Simulation summary

compound	space group	system	theory	magnetization M [μ_B/atom]	experiment
CeCuOSe	#129	-	HSE	0.25	-
FeLa<sub>3</sub>O<sub>6</sub>S<sub>3</sub>W	#176	-	r²SCAN	0.00	-
GdSi<sub>2</sub>Zn<sub>2</sub>	#139	-	GGA-PBEsol	1.37	-
HfSbTa<sub>2</sub>	#131	-	r²SCAN	0.00	-
Fe<sub>4</sub>HgTa	#216	constrained to the TaFe<sub>4</sub>Zn lattice	AM05	1.02	-
LaMn2Si2	I4/mmm	-	r²SCAN	0.00	net moment 0.688 μB/atom (give or take 0.08, the ferromagnetic component of a canted order, at 3 K, by neutron diffraction, on a powder)
HgPuSe<sub>4</sub>Tl<sub>2</sub>	#10	-	r2SCAN+rVV10	0.00	-
AmI2	P21/c	(001) surface, 11.4 Å film	PBEsol+U	2.33	-
Sc3NbAs4	P63/mmc	-	GGA-PBEsol	0.00	-
CeLaO<sub>6</sub>Ti<sub>2</sub>	#31	-	r2SCAN+U	0.30	-
CSi<sub>7</sub>	#215	-	HSE	0.00	-
Ga<sub>4</sub>V	#229	-	r²SCAN	0.17	-